First-principles data

## Ti6Mn5Ir (Immm)
r²SCAN results
mean atomic volume: 13.7 Å³ per atom

## Si2TeS3 (C2)
r²SCAN results
mean atomic volume: 25.8 Å³ per atom

## alpha-diarsenic tritelluride (C2/m), -1.5% uniaxial strain parallel to [001]
rVV10 results
mean atomic volume: 30.2 Å³ per atom
observed: unstrained As2Te3 (C2/m): volume = 28.25 Å³/atom (diffraction)

## alpha-uranium disilicide
r²SCAN results
mean atomic volume: 18.7 Å³ per atom
observed: volume = 18.14 Å³/atom (diffraction)

## HgCd3Se2Te2 (R3m), (10-10) biaxial strain, ε = -2%
SOGGA results
mean atomic volume: 30.4 Å³ per atom

## MnNi7 (Fm-3m), at 16 GPa
r²SCAN results
mean atomic volume: 10.1 Å³ per atom

## Ge2Bi5 (P-1)
r2SCAN+rVV10 results
mean atomic volume: 32.2 Å³ per atom

## CeMnPuO6 (P42nm)
r2SCAN+U results
mean atomic volume: 13.9 Å³ per atom

## Fe2NbSb (P3m1)
r2SCAN+rVV10 results
mean atomic volume: 15.8 Å³ per atom

## AgCoBr3 (R3c)
r2SCAN+rVV10 results
mean atomic volume: 23.6 Å³ per atom

## TiMnCoSn (F-43m), (001) biaxial strain, ε = +3%
PET-OMat-S (machine-learned potential) results
mean atomic volume: 14.6 Å³ per atom

## K2U2TiTe6 (C2/m)
r2SCAN+rVV10 results
mean atomic volume: 36.2 Å³ per atom

## Zr4RuRh (P4/mmm)
r²SCAN results
mean atomic volume: 19.1 Å³ per atom

## Ti2RuPdSb2 (I-42d)
r²SCAN results
mean atomic volume: 19.3 Å³ per atom

## PdV2Se6 (C2/m)
r2SCAN+rVV10 results
mean atomic volume: 20.3 Å³ per atom

## La3HfPd12 (P4/mmm)
r²SCAN results
mean atomic volume: 17.8 Å³ per atom

## Ta3Nb2Rh (P4/mmm), (001) biaxial strain, ε = -0.75%
r²SCAN results
mean atomic volume: 17.2 Å³ per atom

## BaLa5Sn3 (P63/mcm)
r²SCAN results
mean atomic volume: 33.5 Å³ per atom

## CaZn2In (P4/mmm)
MS2 results
mean atomic volume: 21.0 Å³ per atom

## KZn4(BO3)3 (P2/c)
optB88-vdW results
mean atomic volume: 12.7 Å³ per atom
observed: volume = 12.70 Å³/atom (diffraction)

## CuGaSeS (I212121)
PBE0+SOC results
mean atomic volume: 20.4 Å³ per atom

## Sb3TeCl7 (Cm)
r2SCAN+rVV10 results
mean atomic volume: 32.3 Å³ per atom

## MgAl2S4 (magnesium thioaluminate) (Imma)
r²SCAN results
mean atomic volume: 18.5 Å³ per atom
observed: MgAl2S4 (Pnma): volume = 19.10 Å³/atom (diffraction)

## Mg2InSbO6 (R3), -2% uniaxial strain parallel to [0001]
GGA-PBEsol results
mean atomic volume: 11.2 Å³ per atom